Computed values

CrTi3Sn2(PO4)6 (R3, no. 146) by r2SCAN+U -> width of the fully spin-polarized energy window below the VBM 2.54 eV, energy separation between the spin-up and spin-down conduction band minima 0.26 eV
ScCoIr2B2 (Cccm, no. 66), (010) plane strained biaxially by +1% by PET-OMat-S (machine-learned potential) (remark: without LO-TO splitting) -> top zone-centre optical mode 788 cm-1
Th2AgZnSi2 (Pmm2, no. 25), neutral Va_Zn defect by r2SCAN+rVV10 -> change in total supercell magnetisation on introducing a vacancy 0.00 Bohr magnetons
CuO (C2/m, no. 12) by r2SCAN+U -> E_f -0.74 eV per atom; vs expt.: CuO (C2/c): formation enthalpy = -156 kJ/mol (298 K, NIST-JANAF thermochemical tables)
Rh3PdGa2 (P-3m1, no. 164) by r²SCAN -> lowest Γ-point phonon frequency excluding acoustic modes (imaginary reported as negative) 109.4 cm-1
TlAs4O6I (P6/mmm) by r2SCAN+rVV10 -> energy above the convex hull 0.0 meV per atom, E_coh 3.97 eV per atom, theoretical density 5.46 g cm⁻³, formation enthalpy with spin-orbit coupling -1.186 eV per atom
LiAc2NbO6 (P21/c, no. 14) by r²SCAN -> principal component of the electric field gradient at the niobium site 1.08 ×10²¹ V/m², η of the EFG at Nb 0.97, Nb NQCC (absolute value) 8.33 MHz, position of the highest-frequency peak in the niobium NQR spectrum 1.28 MHz
Bi2O2(SO4) (C2/c, no. 15), neutral Va_Bi defect, Bi-rich growth conditions by r²SCAN -> unrelaxed formation energy E_f 8.86 eV, change in net magnetisation 1 Bohr magnetons
HfPtSi (F-43m, no. 216) by r²SCAN -> energy above the convex hull 54 meV per atom, E_coh 6.68 eV per atom, theoretical density 11.92 g cm⁻³, formation enthalpy with spin-orbit coupling -1.116 eV per atom
HgSiSe3 (P-1, no. 2) by r2SCAN+rVV10 shifted to the HSE06 gap -> calculated energy difference ΔE (absorption onset minus band gap) 0.37 eV, direct absorption onset at α = 10 μm⁻¹ 3.13 eV, direct optical absorption coefficient α at λ = 589 nm 0.00 per μm, theoretical maximum power conversion efficiency of a 0.5 μm thick solar cell from direct absorption 10.6 %
CuNiMnO4 (P4322, no. 95) by r2SCAN+U -> calculated smallest valence-to-conduction band separation at the same k-point 0.58 eV
C8H12ClNO2 (Cc, no. 9) by r2SCAN+rVV10 shifted to the HSE06 gap -> long-wavelength refractive index 1.71, ion-clamped dielectric constant 2.94, refractive index at 589 nm 1.76, birefringence in the long-wavelength limit 0.303, double refraction for 589 nm light 0.349, Abbe number (ν_d) 22